Simulation summary

r2SCAN+U run on rubidium nickel technetium oxide (RbNiTc₂O₈) in C2/m finished: occupation n_2p per O atom = 4.8, occupied O 2p band centre relative to EF = -5.35 eV
r²SCAN run on cerium manganese germanide (CeMn₂Ge₂) in I4/mmm finished: occupation n_5d per Ce atom = 2.3, occupied Ce 5d band centre relative to EF = -2.64 eV, occupation n_4f per Ce atom = 1.2, occupied Ce 4f band centre relative to EF = -0.33 eV, occupation n_3d per Mn atom = 5.6, occupied Mn 3d band centre relative to EF = -3.09 eV
r²SCAN run on scheelite SrWO4 in I41/a finished: EFG Vzz (Sr) = -3.05 ×10²¹ V/m², EFG asymmetry (Sr) = 0.00, magnitude of e²qQ/h at the Sr site = 22.5 MHz, highest NQR transition frequency for Sr = 3.75 MHz, EFG Vzz (W) = 12.4 ×10²¹ V/m², EFG asymmetry (W) = 0.00 [measured: quadrupole coupling 22.4 MHz (for Sr, for ⁸⁷Sr, by nuclear magnetic resonance, on a powder)]
r2SCAN+U run on NiRuSbO₆ in P3̄1c, for T = 600 K finished: κph ∥ a = 5.7 W m-1 K-1, κ_lat (b axis) = 5.7 W m-1 K-1, lattice thermal conductivity along the c axis = 3.8 W m-1 K-1
r2SCAN+rVV10 run on La₃Pd₃Bi₄ intermetallic in I4̄3d finished: volumetric mass density = 9.94 g cm⁻³, energy above the convex hull of competing phases = 16 meV atom⁻¹, cohesive energy = 4.59 eV/atom, density of states at the Fermi level = 0.70 per eV per atom
HSE06 run on YIrSn intermetallic in Pnma (remark: doubtful: it includes the strain energy of another functional's geometry) finished: ΔEf = -0.98 eV/atom
r2SCAN+rVV10 run on InAsSe in Pnma finished: calculated minimum direct band gap = 0.93 eV
r2SCAN + spin-orbit coupling run on Li₂TaNbOs₂Si₂ in P4̄m2 finished: magnitude of the valence-band spin splitting = 0.00 meV, α (VB spin splitting) = 0.08 eV Å, spin splitting of the conduction band = 0.00 meV
r²SCAN run on palladium arsenide (Pd₃As) in I4̄, (110) surface plane (remark: on (110), next to Pd) finished: energy barrier for dissociating gaseous H₂ on the surface (r²SCAN) = 0.02 eV, r2SCAN E_act for H₂_ads dissociation = 0.23 eV, r²SCAN transition state energy for dissociative chemisorption of H₂ = 0.02 eV, r2SCAN final-state (FS) energy of H₂ split into neighbouring adsorbates = -0.39 eV
r²SCAN run on Cr16SiC4 in C2/m finished: net magnetic moment μ = 0.00 μB per atom
PET-OMAD-S (machine-learned potential) run on Lu₃SeS₂ in P3̄m1 finished: frequency of the lowest Γ-point optical mode (negative values denote imaginary frequencies) = 64.39 cm⁻¹
r2SCAN+rVV10 run on (ZnO)₀.₇₄₅(SnO₂)₀.₁₉₁(In₂O₃)₀.₀₆₄ glass (remark: a learned potential made the glass) finished: vibrational specific heat (harmonic, T = 500 K) = 0.506 J g⁻¹ K⁻¹, vibrational specific heat (harmonic, T = 600 K) = 0.519 J g⁻¹ K⁻¹
HSE06+D3(BJ) run on Se in P3₁21, [112̄0], [0001] shear strain component = +1.5% finished: calculated bandgap = 1.11 eV [measured: unstrained Se (hexagonal, P3121): band gap 1.74 eV (300 K)]
r2SCAN+rVV10 with HSE06 band edges run on Fm-3m LiBr(110) on I-42d CuGaS2(101), fit 2 finished: valence band offset (LiBr relative to CuGaS₂) = -2.32 eV, conduction band offset (LiBr relative to CuGaS₂) = 1.63 eV
r²SCAN run on Y3Rh2PtSn3 in P-62m finished: resistivity × MFP, worst axis = 32.9 ×10⁻¹⁶ Ω m²
r2SCAN+rVV10 run on yttrium ruthenium iodide (Y₆RuI₁₀) in P1̄ finished: compression modulus = 21 GPa
r²SCAN run on Ba₂CaCu₂HgO₆ in P4/mmm, for T = 300 K finished: median free path of the heat carriers = 8.1 nm, v_median of heat-carrying phonons = 2.3 km s⁻¹, median lifetime of the phonons responsible for heat conduction = 4.3 ps
ωB97X run on Mo₄S₃Se₂Te₃ in Pm, neutral S on the Te site (site 3 of 3), calculated in a cell of 24 atoms finished: calculated widest DOS gap near the Fermi level EF = 5.682 eV, calculated energy gap between occupied and unoccupied states = 5.682 eV
OFR2 run on 1T-TaS₂, +2% strain applied along the [112̄0] axis finished: D(E) averaged from about 0.2 eV below to about 0.2 eV above EF = 0.547 states/eV per atom, Fermi velocity averaged over the Fermi surface = 4.973 10⁵ m/s
HSE06 + spin-orbit coupling run on BaUSi₂O₈ in Cmcm, conduction electrons (remark: The electrons are so heavy that they may hop rather than move in bands, which the calculation assumes) finished: thermoelectric power at 600 K and a carrier density of 1e+18 cm⁻³ = -868 μV K⁻¹, thermoelectric power at 600 K and a carrier density of 1e+19 cm⁻³ = -670 μV K⁻¹, thermoelectric power at 600 K and a carrier density of 1e+20 cm⁻³ = -472 μV K⁻¹, thermoelectric power at 600 K and a carrier density of 1e+21 cm⁻³ = -276 μV K⁻¹
r2SCAN+rVV10 run on orthorhombic HfSi₂(010)/rhombohedral Ga₂O₃(011̄2) stack (remark: this method failed a lab check: work of separation) finished: work of separation = 2.51 J/m2
r²SCAN run on YTiGe3 in P63/mmc finished: PDOS(EF) of yttrium 4d orbitals per eV per atom of Y = 0.20, PDOS(EF) of titanium 3d orbitals per eV per atom of Ti = 0.55, PDOS(EF) of germanium 4s orbitals per eV per atom of Ge = 0.019, PDOS(EF) of germanium 4p orbitals per eV per atom of Ge = 0.12
r²SCAN run on ZnAl2O4 spinel in Fd-3m, (100) surface finished: surface IP = 6.10 eV
r2SCAN+rVV10 with HSE06 band edges run on La2S3 in Pnma, interstitial H, in the growth that favours it most finished: formation energy (EF = Eg/2) = 0.70 eV